{"formula": "Ba3Fe2HfO9", "sg": "P-3m1", "xc": "HSE", "sizes of the largest moments within atomic spheres (Fe) [μB]": 3.61, "sizes of the largest moments within atomic spheres (O) [μB]": 0.10}
{"formula": "In2NAs", "sg": "Pmc21", "case": "neutral In vacancy (site 2 of 2), 32-atom host supercell, chemical potentials taken from the elemental phases", "xc": "HSE", "remark": "doubtful: it includes the strain energy of another functional's geometry", "formation energy [eV]": 3.66}
{"formula": "Mg2ZnO3", "sg": "P-3m1", "case": "Mg vacancy", "xc": "r2SCAN with HSE06 band edges", "transition level above valence band (-1/-2) [eV]": 1.29, "transition level below conduction band (-1/-2) [eV]": 3.68}
{"formula": "Rb3Sr2TaO6", "sg": "C2/m", "xc": "r²SCAN", "formation energy [eV/atom]": -2.58}
{"formula": "melt-quenched amorphous Ge7Si31Te62", "xc": "r2SCAN with HSE06's shift", "remark": "a learned potential made the glass", "refractive index at 1550 nm": 3.102}
{"formula": "K2AlInSb2", "sg": "P21/m", "case": "4:4 superlattice", "xc": "PET-OMAD-S (machine-learned potential)", "formation energy [eV/atom]": -0.32}
{"formula": "Cu2CrS4", "sg": "I-42m", "xc": "r²SCAN", "remark": "signs depend on the cell's orientation", "second-harmonic coefficient (d14) [pm/V]": 105}
{"formula": "crystalline Mo3Zn/a-ZrO2 interface, interfacial oxygen 4.5 nm⁻²", "xc": "r²SCAN", "remark": "a learned potential made the glass", "work function of the parted electrode [eV]": 5.381, "unrelaxed work of separation [J/m²]": 2.918}
{"formula": "Sr4SCl6", "sg": "P42/nmc", "xc": "r2SCAN+rVV10", "field gradient Vzz (Sr) [×10²¹ V/m²]": -6.09, "field gradient's asymmetry (Sr)": 0.00, "quadrupole coupling size (Sr) [MHz]": 44.9, "highest NQR line (Sr) [MHz]": 7.49, "field gradient Vzz (S) [×10²¹ V/m²]": 1.27, "field gradient's asymmetry (S)": 0.00}
{"formula": "Li3FeP8O24", "sg": "C2", "xc": "r2SCAN+U", "nearest neighbours (P–O) [Å]": 1.47, "nearest neighbours (Li–O) [Å]": 1.93, "nearest neighbours (Fe–O) [Å]": 1.98}
{"formula": "rock-salt EuS", "sg": "Fm-3m", "xc": "r2SCAN+rVV10", "colour CIELAB (L*)": 44, "colour CIELAB (a*)": 1, "colour CIELAB (b*)": -2, "colour CIELAB (C*)": 2}
{"formula": "Sr2AlZrS5", "sg": "Cmc21", "xc": "r²SCAN", "density [g/cm³]": 3.66}
{"formula": "NiTiO3", "sg": "R-3", "xc": "r²SCAN", "magnetic moment [μB/atom]": 0.40}
{"formula": "Ag2HgSiS4", "sg": "Pmn21", "case": "(010) surface plane, Ag2S2-terminated, with SiS beneath, from the bulk band edges", "xc": "r²SCAN", "surface electron affinity [eV]": 4.58}
{"formula": "LiY5S6", "sg": "C2/m", "xc": "HSE", "theoretical band gap [eV]": 0.00}
{"formula": "Ag2InAlSe4", "sg": "I-4", "case": "carriers: electrons", "xc": "PBEsol, with HSE06's band energies", "acoustic phonons' share of the electrons' resistance, to the nearest 5% [%]": 0.00, "electrons' density-of-states mass on HSE06's bands [mₑ]": 0.14}
{"formula": "La3Au4Ga4", "sg": "Immm", "xc": "r²SCAN", "electrons per atom (filled shells, La 5d)": 2.0, "band centre from the Fermi level (filled shells, La 5d) [eV]": -2.46, "electrons per atom (filled shells, La 4f)": 0.2, "band centre from the Fermi level (filled shells, La 4f) [eV]": -1.79, "electrons per atom (filled shells, Au 5d)": 9.5, "band centre from the Fermi level (filled shells, Au 5d) [eV]": -5.14}
{"formula": "Ca6CoN5", "sg": "P63/mcm", "xc": "r²SCAN", "field gradient Vzz (Ca) [×10²¹ V/m²]": 3.61, "field gradient's asymmetry (Ca)": 0.21, "quadrupole coupling size (Ca) [MHz]": 3.56, "highest NQR line (Ca) [MHz]": 0.759, "field gradient Vzz (Co) [×10²¹ V/m²]": 13.4, "field gradient's asymmetry (Co)": 0.01}
{"formula": "Ti3VS3Se5", "sg": "P3m1", "case": "under uniaxial strain of +3% in the [1-100] direction", "xc": "rev-vdW-DF2", "lattice constant a [Å]": 3.453, "lattice constant c [Å]": 24.36, "density [g/cm³]": 4.615, "mean distance to the nearest neighbour [Å]": 2.500, "shortest distance from V to its first shell of neighbours [Å]": 2.415, "longest distance from V to its first shell of neighbours [Å]": 2.453}
{"formula": "monoclinic BaCO3", "sg": "P21/m", "xc": "DD-r2SCANH", "theoretical smallest direct gap [eV]": 8.514}
{"formula": "ScZr2", "sg": "Cmcm", "xc": "r²SCAN", "resistivity at 300 K (a) [μΩ cm]": 50, "resistivity at 300 K (b) [μΩ cm]": 53, "resistivity at 300 K (c) [μΩ cm]": 56}
{"formula": "Ba2SrCaPd", "sg": "P4/mmm", "xc": "r²SCAN", "mean Bader charge (Ba) [e]": 0.87, "mean Bader charge (Sr) [e]": -0.34, "mean Bader charge (Ca) [e]": 0.66, "mean Bader charge (Pd) [e]": -2.06}
{"formula": "SrLaGaO4", "sg": "Cmcm", "xc": "r²SCAN", "nearest neighbours (Ga–O) [Å]": 1.92, "nearest neighbours (La–O) [Å]": 2.37, "nearest neighbours (Sr–O) [Å]": 2.44}
{"formula": "Na4GaI2Cl3", "sg": "Cm", "xc": "r²SCAN", "static dielectric constant": 13.0}
{"formula": "Rh3Zn2Al", "sg": "Cmmm", "case": "(010) surface, 12.6 Å film", "xc": "HSE", "density of states within about 0.2 eV of the Fermi level [states/eV per atom]": 0.295}
{"formula": "IrSn on 6H-SiC(0001)", "xc": "r2SCAN with HSE06 band edges", "remark": "this method failed its lab check", "electron barrier [eV]": 0.63, "hole barrier [eV]": 2.28}
{"formula": "beta-TeO3", "case": "Cr-for-Te substitution, sublattice concentration 1/8", "xc": "DD-RSH-CAM", "theoretical widest gap near the Fermi level [eV]": 3.117, "theoretical gap between filled and empty levels [eV]": 3.117, "measured": "undoped TeO3 (R-3c): band gap = 3.1 eV (reanalysis of a published diffuse reflectance spectrum)"}
{"formula": "stannite-type Cu2CdSiTe4", "xc": "an optimally tuned hybrid with spin-orbit coupling", "theoretical band gap [eV]": 1.26}
{"formula": "SbN2F5", "sg": "Immm", "xc": "r2SCAN+rVV10", "electron mass (along a) [m_e]": 0.81, "electron mass (along c) [m_e]": 1.7, "electron mass (along b) [m_e]": 2.3}
{"formula": "NbGe2–α-Ga2O3(0001) interface", "xc": "r²SCAN", "interface energy [J/m²]": 1.85}
{"formula": "Tl6SI2Cl2", "sg": "C2/m", "xc": "r2SCAN+rVV10", "volume [Å³/atom]": 33.4}
{"formula": "Ba3In3Al", "sg": "C2/m", "xc": "r²SCAN", "elastic constant (C46) [GPa]": 2.4}